Crystal, Symmetry, lab value, Functional, Remark, Highest optical phonon frequency at Γ [1/cm]
ordered Cd0.2Hg0.8Te, No. 82, "Cd0.2Hg0.8Te (alloy, F-43m): highest zone-centre phonon 152 cm⁻¹ (film, 300 K, far-infrared reflectivity)", DFT-PBEsol, without LO-TO splitting, 148